r²SCAN+rVV10 predicts that WC-type ZrS has a volume of 18 Å³ per atom. In experiments on ZrS (P4/nmm), the volume is 19.88 Å³/atom (diffraction).
DFT-r2SCAN predicts that Zr3C2 (space group P-3m1) has a density of 6.28 g/cm³, an energy above competing phases of 39 meV/atom, a cohesive energy of 7.31 eV/atom and a states at Fermi level of 0.38 per eV per atom.
DFT-r2SCAN gives monoclinic Sr$_2$MnReO$_6$ (space group #12) a density of 6.73 g/cm³, an energy above competing phases of 49 meV/atom, a cohesive energy of 5.59 eV/atom and a states at Fermi level of 0.20 per eV per atom.
DFT-r2SCAN gives CaSnN2 (space group R-3m) a density of 5.94 g/cm³, an energy above competing phases of -85 meV/atom and a cohesive energy of 4.33 eV/atom.
DFT-r2SCAN gives orthorhombic NaSr$_2$ScSe$_4$ (space group #65) a density of 4.21 g/cm³ and a cohesive energy of 4.39 eV/atom.
DFT-r2SCAN predicts that trigonal GeSi$_3$ (space group #156) (uniaxial strain ∥ [0001]: -1.5%, transverse dimensions constant) has a calculated band gap of 0.5 eV.
PET-OMat-S (machine-learned potential) gives tetragonal NbRuRhGa (space group #99) a lowest optical phonon at the zone centre (negative if imaginary) of 111.1 cm⁻¹.
rev-vdW-DF2 gives tetragonal ThNCl (space group #129) an energy of formation of -2.3 eV per atom.
r²SCAN+D4 predicts that rock-salt ScS (space group #225) has a net moment of 0.0 μB per atom.
DFT-r2SCAN predicts that LiP (space group Pna21) has a density of 1.96 g/cm³ and a cohesive energy of 3.02 eV/atom. In experiments on LiP (LiAs type, P21/c), the density is 2.022 g/cm³ (single crystal, X-ray density, X-ray diffraction).
DFT-r2SCAN predicts that monoclinic CaLuAlO$_4$ (space group #12) has a density of 6.61 g/cm³ and an energy above competing phases of 34 meV/atom.
r²SCAN+U gives monoclinic LiFeBO3 (space group C2/c) a density of 3.43 g/cm³ and an energy above competing phases of 3 meV/atom.
r²SCAN+D3(BJ) predicts that a sheet of Ga2TeSe (space group P63mc) (1 layer) has a cleavage energy of 0.3 J/m².
G0W0 with spin-orbit coupling gives cubic Na$_2$Po (space group #225) a calculated band gap of 2.2 eV.
DFT-HSE06 gives fluorite CdF$_2$ (space group #225) a calculated band gap of 5.2 eV. Experimentally, it has a band gap of 8.0 eV (approximate).
r²SCAN, of the electrons alone, at long wavelengths gives hexagonal Zr$_2$Br$_3$Cl$_3$ (space group #189) a birefringence of 2.506 and a refractive index of 2.916.